First-principles data

| crystal | symmetry | case | expt. | functional | remark | result |
|---|---|---|---|---|---|---|
| silver tantalum oxide (AgTaO₃) | R3̄c | - | - | DFT (PBEsol) | - | ⟨ε∞⟩ 7.008; long-wavelength refractive index n∞ averaged over polarisation directions 2.647 |
| AuCu3-type ScIn3 | Pm-3m | - | - | DFT (PBE) | - | formation energy per atom -0.31 eV/atom |
| barium rhenium phosphide (BaRe₂P₂) | I4/mmm | - | - | r2SCAN meta-GGA | - | density 9.28 g cm⁻³; signed distance to the hull of all other phases (positive above) 48 meV atom⁻¹; E_coh per atom 5.41 eV/atom; D(EF) 0.62 per eV per atom |
| NaCaI3 | R3c | - | - | r2SCAN+rVV10 | - | net magnetic moment μ 0.00 μ_B/atom |
| silver palladium tin selenide (AgPd₂SnSe₄) | P3̄m1 | - | - | r2SCAN meta-GGA | - | computed VBM–CBM gap 0.00 eV |
| NbCoNi | Imma | - | - | r2SCAN meta-GGA | - | formation energy per atom -0.11 eV/atom |
| rhombohedral Al₄C₃ | - | - | - | AM05 | - | computed minimum vertical band gap 1.898 eV |
| 3C-SiC | F-43m | at 3 GPa | SiC (3C, F-43m) at ambient pressure: hole mass = 0.45 m_e | DFT (PBE) | - | directionally averaged hole effective mass (harmonic mean) 0.496 m_0 |
| rock-salt HfN | Fm3̄m | (110) in-plane biaxial strain of +2.4% | HfN (Fm-3m): plasma energy = 7.3 eV (film, 295 K, Drude-Lorentz fit to published optical spectra) | DFT (PBEsol) | - | density of states N(E) averaged over approximately EF ± 0.2 eV 0.304 states/eV per atom; average vF 10.68 10⁵ m/s; direction-averaged Drude plasma frequency 8.992 eV; direction-averaged ρλ 6.852 10⁻¹⁶ Ω m²; E(ε) − E(0) 21.21 meV atom⁻¹; mean in-plane stress σ∥ (positive = tensile) 11.77 GPa |
| tetragonal TiRh | - | - | - | DFT (PBE) | - | incompressibility 191 GPa |
| lanthanum rhodium aluminum silicide (LaRhAl₄Si₂) | P4/mmm | - | - | phonons alone in PBEsol, at 300 K | - | 300 K mean free path of conduction electrons 7.3 nm |
| manganese vanadium nitride (MnVN₂) | P4/mmm | - | - | r2SCAN meta-GGA | - | density 6.12 g cm⁻³; signed distance to the hull of all other phases (positive above) 69 meV atom⁻¹; E_coh per atom 5.27 eV/atom; D(EF) 0.50 per eV per atom |
| ordered Hf₀.₇₅Zr₀.₂₅N | P4/mmm | - | - | PET-OMAD-S (machine-learned potential) | without LO-TO splitting | ω_max(Γ) 533 cm⁻¹ |
| SrCaSi₂N₄ | I4̄ | - | - | an estimate of Ce³⁺'s light (PBEsol ΔSCF and a learned potential's force constants) | - | estimated Stokes shift of the Ce³⁺ emission 0.15 eV; est. emission FWHM per band (Ce³⁺ doublet, 300 K) 156 meV |
| ThAu₂ intermetallic | P6/mmm | - | - | r2SCAN meta-GGA | - | density 15.23 g cm⁻³; signed distance to the hull of all other phases (positive above) -62 meV atom⁻¹; E_coh per atom 5.04 eV/atom; D(EF) 0.53 per eV per atom |
| cesium nickel palladium fluoride (CsNiPdF₅) | Imma | - | - | r2SCAN+rVV10 | - | V/N 15.6 Å^3/atom |
| cadmium chloride (CdCl₂) | R3̄m | 2D slab, 2-layer | - | r2SCAN+D3(BJ) | - | cleaving energy 0.20 J/m² |
| thallium lanthanum hafnium sulfide (TlLaHf₂S₆) | Pmc2₁ | - | - | r2SCAN+rVV10 | - | computed VBM–CBM gap 1.28 eV |
| lithium silver cobalt fluoride (LiAg₂CoF₆) | P1̄ | - | - | r2SCAN+U | - | formation energy per atom -1.93 eV/atom |
| Sn₂(BO₃)I | P321 | - | - | r2SCAN, static, by perturbation theory | - | static powder SHG coefficient 0.52 pm/V; largest static nonlinear optical coefficient d for parallel polarisations 0.75 pm/V |
| NbO2I | P4mm | - | - | r2SCAN, of the electrons alone | - | refr. index 2.380; birefringence Δn 0.087 |
| scandium titanium nitride (ScTi₃N₄) | I4/mmm | - | - | r2SCAN meta-GGA | - | formation energy per atom -1.98 eV/atom |
| AlGaNAs | Pmm2 | - | - | PW91 | - | density of states N(E) averaged over approximately EF ± 0.2 eV 0.155 states/eV per atom; average vF 4.557 10⁵ m/s |
| zirconium tin sulfide (ZrSnS₄) | I4̄ | - | - | GLLB-SC | doubtful | directionally averaged hole effective mass (harmonic mean) 1.192 m_0 |